{"formula": "wurtzite gallium(III) arsenide", "case": "Va_As center, in the growth that favours it most", "xc": "r2SCAN with HSE06 band edges", "remark": "further charges may be stable", "formation energy with the Fermi level at midgap [eV]": 2.71}
{"formula": "rubidium phosphide (Rb₂P₃)", "sg": "Fmmm", "xc": "r2SCAN+rVV10", "ratio of bulk to shear moduli (K/G)": 1.98, "longitudinal speed of sound [km/s]": 3.40, "speed of sound (transverse waves) [km/s]": 1.87, "average sound velocity [km/s]": 2.08, "Debye temperature θ_D [K]": 197, "κ_L,min [W/(m·K)]": 0.40}
{"formula": "ZrMo2O8", "sg": "C2/m", "case": "+2.25% shear strain between [100] and [010]", "xc": "rVV10", "calculated minimum direct band gap [eV]": 3.042}
{"formula": "monoclinic bismuth chromite", "xc": "r2SCAN+U", "pressure coefficient of the band gap dE_g/dP [meV/GPa]": -38.7, "calculated volumetric deformation potential of the energy gap [eV]": 5.36, "calculated dE_g^dir/d ln V [eV]": 4.52, "d ln μ/d ln V of the magnetic moment μ": 0.20, "inverse volume compressibility [GPa]": 139}
{"formula": "Hg₀.₂₅₇Mg₀.₇₄₃Te", "sg": "F4̄3m", "case": "statistically disordered mixed crystal", "xc": "HSE06 hybrid DFT", "calculated energy gap [eV]": 2.13}
{"formula": "Sc-Co compound Sc₃Co", "sg": "Pnma", "xc": "r2SCAN meta-GGA", "magnetic moment per atom [μ_B/atom]": 0.00}
{"formula": "yttrium niobium silicide (YNb₂Si₂)", "sg": "I4/mmm", "xc": "r2SCAN meta-GGA", "⟨ε_2^inter⟩ (800–2500 nm)": 20}
{"formula": "magnesium tin nitride (MgSnN)", "sg": "C2/m", "xc": "r2SCAN+rVV10", "bulk interlayer spacing [Å]": 10.09, "shortest interatomic distance between layers [Å]": 3.89}
{"formula": "barium mercury gallium bromide (BaHgGa₂Br₈)", "sg": "R3̄", "xc": "r2SCAN+rVV10", "formation energy [eV per atom]": -1.20}
{"formula": "Li3BN2", "sg": "P21/c", "xc": "r2SCAN meta-GGA", "volume [Å³/atom]": 9.3, "measured": "Li3BN2 (P42/mnm): volume = 9.45 Å³/atom (diffraction)"}
{"formula": "gold tin antimonide (Au₁₄SnSb)", "sg": "Amm2", "xc": "r2SCAN meta-GGA", "mean Bader basin volume V_Bader of Au [Å3]": 19.2, "mean Bader basin volume V_Bader of Sn [Å3]": 19.2, "mean Bader basin volume V_Bader of Sb [Å3]": 21.2}
{"formula": "BaMgC₂N₄", "sg": "R3̄m", "xc": "DFT (PBEsol)", "total (electronic + ionic) dielectric constant": 15.7}
{"formula": "lead cadmium tin selenide (Pb₂CdSnSe₄)", "sg": "Cmmm", "xc": "r2SCAN meta-GGA", "mass density [g/cm³]": 7.272, "average distance from each atom to its closest neighbor [Å]": 2.979, "cell parameter a [Å]": 8.521, "cell parameter along the b axis [Å]": 12.05, "cell parameter along the c axis [Å]": 4.275, "mean distance between the selenium site and the 6 closest atoms [Å]": 3.017}
{"formula": "Ti₂MnFeRuCu", "sg": "P4mm", "xc": "r2SCAN meta-GGA", "remark": "the magnetic order is undecided", "largest atom-resolved magnetic moment [μ_B]": 3.64, "saturation magnetisation μ_0M_s [T]": 0.00, "absolute DOS spin polarization at E_F [%]": 0.00, "energy change from FM to the most stable non-FM ordering [meV per magnetic atom]": -120.2}
{"formula": "Cr-Pt-Au compound CrPt₆Au", "sg": "P4/mmm", "xc": "r2SCAN meta-GGA", "magnitude of m_s(Cr) with SOC [μ_B]": 2.98}
{"formula": "rhombohedral aluminium carbide", "case": "-3% biaxial strain in the (10-10) plane", "xc": "PET-MAD-S 1.6 (machine-learned potential)", "volume [Å³/atom]": 11.0, "measured": "unstrained Al4C3 (R-3m): volume = 11.42 Å³/atom (diffraction)"}
{"formula": "RbBaUBr6", "sg": "P-31c", "xc": "r2SCAN+U", "μ_U [μ_B]": 2.79}
{"formula": "K₂ZnSiO₄", "sg": "Pca2₁", "xc": "r2SCAN meta-GGA", "shortest Si–O distance [Å]": 1.63, "shortest Zn–O distance [Å]": 1.94, "shortest K–O distance [Å]": 2.61}
{"formula": "scandium palladium germanide (Sc₃PdGe₃)", "sg": "C2/m", "xc": "r2SCAN meta-GGA", "stiffness matrix element C46 [GPa]": 5.4}
{"formula": "CuCl (110) [F4̄3m] deposited on Si (110) [Fd3̄m]", "xc": "r2SCAN+rVV10 with dielectric-dependent hybrid r2SCAN band edges", "remark": "this method missed its lab check", "valence band discontinuity ΔE_v (positive if higher in the film) [eV]": -0.96, "conduction band discontinuity ΔE_c (positive if higher in the film) [eV]": 0.97}
{"formula": "ordered In₀.₅Ga₀.₅N", "sg": "Pmc2₁", "xc": "r2SCAN meta-GGA", "mass-specific heat capacity at 300 K [J/g·K]": 0.352}
{"formula": "calcium cobalt niobium nitride (CaCoNb₂N₄)", "sg": "Cmcm", "xc": "HSE06 hybrid DFT", "calculated energy gap [eV]": 0.00}
{"formula": "Na₂Co(SeO₄)₂·2H₂O", "sg": "P1̄", "xc": "r2SCAN+U", "electron density-of-states effective mass [m_0]": 0.57, "electron effective density of states (Nc) at 300 K [per cm³]": 1.1e+19, "separation between the lowest conduction band and the next one of the same spin [eV]": 0.27, "valence-band hole effective mass [m_0]": 31, "valence-band density-of-states effective mass [m_0]": 12, "effective valence band density of states (300 K) [per cm³]": 1.1e+21}
{"formula": "ordered Al₀.₂₅Ga₀.₇₅SnS", "sg": "Pm", "case": "at 3 GPa", "xc": "rVV10", "remark": "doubtful: the cells may differ in a second way, such as a distortion that only some of them made, so their differences needn't come from the stated change", "volume [Å³/atom]": 23.4}
{"formula": "Sr₃Y₂BiCu₃FeO₁₂", "sg": "Amm2", "xc": "r2SCAN+U", "volume [Å³/atom]": 13.0}
{"formula": "Cs₃(CO₃)F", "sg": "R3̄c", "xc": "r2SCAN+rVV10, harmonic", "softest optical mode frequency at the Γ point (r2SCAN, negative for an unstable mode) [1/cm]": 26, "highest Γ-point phonon frequency without LO-TO splitting (r2SCAN) [1/cm]": 1379, "softest cell-doubling zone-boundary phonon in r2SCAN (imaginary frequencies given as negative) [1/cm]": -8, "phonon cutoff frequency from r2SCAN [1/cm]": 1420}
{"formula": "W4V3", "sg": "R-3m", "xc": "SevenNet-0 (machine-learned potential)", "volume [Å³/atom]": 15.1}
{"formula": "Zr₀.₂₅₇Ce₀.₇₄₃O₂", "sg": "Fm3̄m", "case": "statistically disordered mixed crystal", "xc": "r2SCAN meta-GGA", "formation energy [eV per atom]": -3.69}
{"formula": "CdGaAsS", "sg": "R3m", "xc": "r2SCAN meta-GGA", "occupied As 4s band center relative to the valence band maximum [eV]": -10.53, "number of electrons in occupied 4p states per As atom": 3.9, "occupied As 4p band center relative to the valence band maximum [eV]": -2.34, "number of electrons in occupied 3p states per S atom": 5.0, "occupied S 3p band center relative to the valence band maximum [eV]": -3.00}
{"formula": "CoC₄N₂H₄Br₂", "sg": "Cmmm", "xc": "HSE06 hybrid DFT", "remark": "doubtful: it includes the strain energy of another functional's geometry", "formation energy [eV per atom]": -0.21}
{"formula": "Ca-Zn-Pb compound Ca₅ZnPb₃", "sg": "P6₃/mcm", "case": "(101̄0) surface, 8.1 Å film", "xc": "r2SCAN+SOC", "WF [eV]": 3.91}
{"formula": "Ag₂CuAsS₄", "sg": "I4̄", "xc": "r2SCAN meta-GGA", "mean phonon frequency ⟨ω⟩ for Ag atoms [1/cm]": 66, "mean phonon frequency ⟨ω⟩ for Cu atoms [1/cm]": 115, "mean phonon frequency ⟨ω⟩ for As atoms [1/cm]": 203, "mean phonon frequency ⟨ω⟩ for S atoms [1/cm]": 242}